formula	symmetry	method	result	experiment
LuTeCl	P3m1, no. 156	DFT-HSE06	theoretical E_g^dir 3.11 eV	-
ilmenite MgSnO3	-	DFT-HSE06	theoretical E_g^dir 4.73 eV	-
Cs3AgPt2Te4	Immm, no. 71	DFT-r2SCAN	theoretical E_g^dir 1.13 eV	-
YHPo	P-6m2, no. 187	DFT-HSE06	theoretical E_g^dir 2.15 eV; ρ 8.03 g/cc; energy above the lowest-energy combination of other phases -46 meV/atom	-
Be3HCl5	C2/m, no. 12	DFT-HSE06	theoretical E_g^dir 7.51 eV	-
K2MgH4	I4/mmm	DFT-HSE06	theoretical E_g^dir 4.95 eV	-
SiO2	I-42d, no. 122	DFT-HSE06	theoretical E_g^dir 7.47 eV	SiO2 (P42/mnm): optical gap 8.75 eV (single crystal, 290 K, optical absorption threshold)
La3BN4	Cmc21, no. 36	r2SCANh	theoretical E_g^dir 1.71 eV; ρ 6.51 g/cc; energy above the lowest-energy combination of other phases 9 meV/atom	-
KMg2(CO3)2(HCO3)·2H2O	P1, no. 1	PBE0	theoretical E_g^dir 7.19 eV; ρ 2.37 g/cc; energy above the lowest-energy combination of other phases 71 meV/atom	-
CsSrP	P4/nmm, no. 129	DFT-HSE06	theoretical E_g^dir 2.13 eV	-
Ca4O3(OH)2	P-3m1, no. 164	DFT-HSE06	theoretical E_g^dir 5.97 eV	-
Li3PS4	R3c, no. 161	DFT-HSE06	theoretical E_g^dir 3.31 eV	-
CeBiO3(IO3)	Pca21, no. 29	DFT-HSE06	theoretical E_g^dir 2.83 eV; theoretical SOC-corrected band gap 2.58 eV	-
AsOBr	P21, no. 4	DFT-HSE06	theoretical E_g^dir 4.36 eV	-
Sr2CeO4	Pbam, no. 55	DFT-r2SCAN	theoretical E_g^dir 2.65 eV	-
MgP4	P41212, no. 92	DFT-HSE06	theoretical E_g^dir 2.14 eV	-